DFT results

DFT (r2SCAN) run on W3CrB2 (tungsten chromium boride) [Fmm2] finished: Im ε_inter at ħω = 0.5 eV = 66, Im ε_inter at ħω = 0.75 eV = 49, Im ε_inter at ħω = 1 eV = 38, Im ε_inter at ħω = 1.25 eV = 36, Im ε_inter at ħω = 1.5 eV = 31, Im ε_inter at ħω = 2 eV = 25
r²SCAN+rVV10 run on monoclinic Ta2O5(100)/hexagonal WC(11-20) interface (remark: this method missed its lab check) finished: out-of-plane static permittivity of the film's bulk crystal = 28.0, high-frequency relative permittivity ε_∞ of the film's bulk crystal along the interface normal = 5.12
HSE06+D3 run on C6H10Cl4N4Sn [P-1] finished: mean atomic volume = 14.1 Å^3/atom
DFT (r2SCAN) run on Ba2CaAu2 [P4/mbm] finished: real dielectric function ε_1(633 nm) = -7.6, imaginary dielectric function ε_2(633 nm) = 9.0
DFT (r2SCAN) run on tetragonal GeMn3, (101)-oriented surface, outermost layer a half-occupied layer of Mn, subsurface Mn and Ge finished: mean in-plane tensile surface stress = 0.0 N/m
vdW-DF3-opt2 run on α-tellurium dioxide [P4_12_12] finished: mean atomic volume = 14.6 Å^3/atom [lab value: volume = 14.66 Å³/atom (diffraction)]
DFT (r2SCAN) run on Co5In intermetallic [Cmmm] finished: calculated bandgap = 0.00 eV
r²SCAN+rVV10 run on C6H16F2N2O6SU [P-1] finished: energy above the hull (EAH) = 84 meV per atom, atomisation energy per atom = 4.52 eV atom⁻¹, ρ = 2.82 g/cm^3, formation energy E_f calculated with spin–orbit coupling (SOC) = -0.962 eV atom⁻¹
r²SCAN+U run on Mn2Fe2OsF15 (manganese iron osmium fluoride) [Cc] finished: ρ = 4.49 g/cm^3, energy above the convex hull of competing phases = 50 meV per atom, total density of states (TDOS) at E_F = 0.41 per eV per atom
r²SCAN+U run on tetragonal NiO4Pr2 [I4/mmm] finished: ab-plane hole mass = 0.66 mₑ
r²SCAN+rVV10 shifted to the HSE06 gap run on C10H12O4 [P-1] finished: static refractive index n(0) = 1.95, high-frequency dielectric constant ε_∞ = 3.82, real part of the complex refractive index at 589 nm = 2.31, long-wavelength birefringence = 1.036, refractive-index anisotropy at 589 nm = 1.762, direct optical absorption onset E_onset at 1 μm⁻¹ = 2.50 eV
r²SCAN+U run on BCaMnO4 [Pnma] finished: average spin moment per Mn atom including induced moments = 4 Bohr magnetons
DFT (r2SCAN) run on RbNdP4O12 (rubidium neodymium tetraphosphate) [C2/c], neutral oxygen vacancy, 8f site at (0.1, 0.38, 0.44), O-rich conditions finished: ΔE_f without atomic relaxation = 5.52 eV, change in net magnetisation with 4f moments omitted = 0.0 Bohr magnetons
DFT (r2SCAN) run on MgPtAg2 intermetallic [P4/mmm] finished: R at λ = 450 nm = 55 %, R at λ = 550 nm = 56 %, R at λ = 633 nm = 70 %, R at λ = 650 nm = 72 %
r²SCAN+rVV10 run on CaRh2O4 (calcium rhodium oxide) [Pnma] finished: mean atomic volume = 10.7 Å^3/atom [lab value: volume = 10.48 Å³/atom (diffraction)]
r²SCAN and r²SCAN+rVV10 run on BaCaMgAsP [Cmc21] finished: highest polar LO phonon frequency = 360 1/cm
hybrid DFT (HSE06) run on PbTe (lead telluride) [P6_3/mmc], uniaxially strained by -1.6% along [11-20] finished: a-axis length = 4.530 Å, cell parameter along the c axis = 7.953 Å, ρ = 7.952 g/cm^3, mean NN distance = 3.272 Å, minimum distance from Te to its nearest neighbors = 3.272 Å, maximum first-shell bond length around tellurium = 3.279 Å [lab value: unstrained PbTe (rock-salt, Fm-3m): density = 8.22 g/cm³]
DFT (r2SCAN) run on TiNb6Pt intermetallic [Amm2] finished: Im ε_inter at ħω = 3 eV = 16, Im ε_inter at ħω = 5 eV = 13
DFT (r2SCAN) run on Ag (silver), dilute S impurity (remark: it replaces Ag) finished: solution energy relative to the elemental solute = 0.28 eV, ΔH_sol at saturation = 0.66 eV, volume change of the host lattice = 1.5 Å³ per solute atom, maximum binding energy between the solute and a neighbouring vacancy = 0.26 eV
DFT (r2SCAN) run on Sr2CaWO6 (strontium calcium tungsten oxide) [C2/m] finished: energy above the hull (EAH) = 10 meV per atom, atomisation energy per atom = 6.12 eV atom⁻¹, ρ = 5.92 g/cm^3, formation energy E_f calculated with spin–orbit coupling (SOC) = -3.044 eV atom⁻¹
DFT (r2SCAN) run on BiAlO3 (bismuth aluminum oxide) [Pmc2_1] finished: m_e* = 0.36 mₑ
r²SCAN+U run on LiWO3 (lithium tungsten oxide) [Pnma] finished: calculated bandgap = 0.38 eV
r²SCAN with HSE06 band edges run on CuMg2GaSe4 [I-42m], N on Se's site (remark: further charges may be stable) finished: (0/-) defect level above the top of the valence band = 0.68 eV, (0/-) defect level below the bottom of the conduction band = 1.54 eV
r²SCAN+rVV10 run on NbBr4 [C2/m], at 600 K finished: ω at 50% κ_ph accumulation (100 nm grains) = 39 1/cm, ω at 90% κ_ph accumulation (100 nm grains) = 145 1/cm